Within PET-OMat-S (machine-learned potential), LuCu$_{3}$P$_{2}$ (P$\bar{3}$m1, no. 164) (remark: without LO-TO splitting) is found to have a highest phonon wavenumber at q = 0 (without LO–TO splitting) of 293 cm^-1.
Cs$_{2}$BiOF$_{5}$ (I4mm, no. 107) (keeping the Cs$_{2}$VOF$_{5}$ lattice) was studied in r2SCAN+D3(BJ)-ATM (remark: without LO-TO splitting), where its highest phonon wavenumber at q = 0 (without LO–TO splitting) equals 696 cm^-1.
Within r²SCAN, In5S5Cl (P21/m) (remark: without LO-TO splitting) is found to have a highest phonon wavenumber at q = 0 (without LO–TO splitting) of 334 cm^-1.
HfCuAl (P4/nmm, no. 129) was studied in HSE (remark: without LO-TO splitting), where its highest phonon wavenumber at q = 0 (without LO–TO splitting) equals 341 cm^-1.
Mg$_{2}$Rh$_{3}$In (Cmmm, no. 65) was studied in HSE (remark: without LO-TO splitting), where its highest phonon wavenumber at q = 0 (without LO–TO splitting) equals 309 cm^-1.
HBr phase III was studied in PET-MAD-S 1.6+D3(BJ) (machine-learned potential) (remark: without LO-TO splitting), where its highest phonon wavenumber at q = 0 (without LO–TO splitting) equals 2329 cm^-1.
As measured, unstrained Cs2AgBiBr6 (Fm-3m) has a highest zone-centre phonon of 177.3 cm⁻¹ (single crystal, multi-wavelength Raman spectroscopy). Cs2AgBiBr6 (Fm-3m) (+1.5% biaxial strain in the (001) plane) was studied in GGA-PBEsol (remark: without LO-TO splitting), where its highest phonon wavenumber at q = 0 (without LO–TO splitting) equals 171 cm^-1.
LaAuGa$_{6}$ (P4/mmm, no. 123) was studied in PET-OMat-S (machine-learned potential) (remark: without LO-TO splitting), where its highest phonon wavenumber at q = 0 (without LO–TO splitting) equals 241 cm^-1.
Ni$_{4}$PtAl$_{5}$ (P4/mmm, no. 123) was studied in r²SCAN (remark: without LO-TO splitting), where its highest phonon wavenumber at q = 0 (without LO–TO splitting) equals 380 cm^-1.
Within GGA-PBEsol, CeLiGe (P63/mmc) (remark: without LO-TO splitting) is found to have a highest phonon wavenumber at q = 0 (without LO–TO splitting) of 429 cm^-1.
BeZn$_{2}$Te$_{3}$ (P3m1, no. 156) (under an applied pressure of 2 GPa) was studied in GGA-PBEsol (remark: without LO-TO splitting), where its highest phonon wavenumber at q = 0 (without LO–TO splitting) equals 485 cm^-1.
Within r²SCAN, BaAg2Sb4 (Fddd) (remark: doubtful: it relaxed to a cell whose proportions differ from the given one's by over 8%; without LO-TO splitting) is found to have a highest phonon wavenumber at q = 0 (without LO–TO splitting) of 191 cm^-1.